Simulation summary

crystal & space group & theory & remark & formation enthalpy [eV/atom] & experiment \\
\hline
CoB & Pnma & r2SCAN & - & -0.29 & - \\
Bi$_2$O$_2$Se & C2/c & r2SCAN+rVV10 & - & -0.99 & Bi2O2Se (I4/mmm): formation enthalpy -438 kJ/mol (at 298 K, from decomposition pressures) \\
Mo$_2$As$_2$P & Cm & r2SCAN+SOC & doubtful: it includes the strain energy of another functional's geometry & -0.36 & - \\
Ir$_2$Ni$_5$Fe$_5$ & C2/m & r2SCAN & - & -0.07 & - \\
Ba5Nb4O15 & P-3m1 & PBEsol & - & -3.02 & - \\
BaSeI & Immm & PBEsol+D3(BJ) & doubtful: it includes the strain energy of another functional's geometry & -1.77 & - \\
Cr2PdCu & P4/mmm & r2SCAN & - & 0.05 & - \\
CuGeAsTe & R3m & HSE06 & doubtful: it includes the strain energy of another functional's geometry & -0.09 & - \\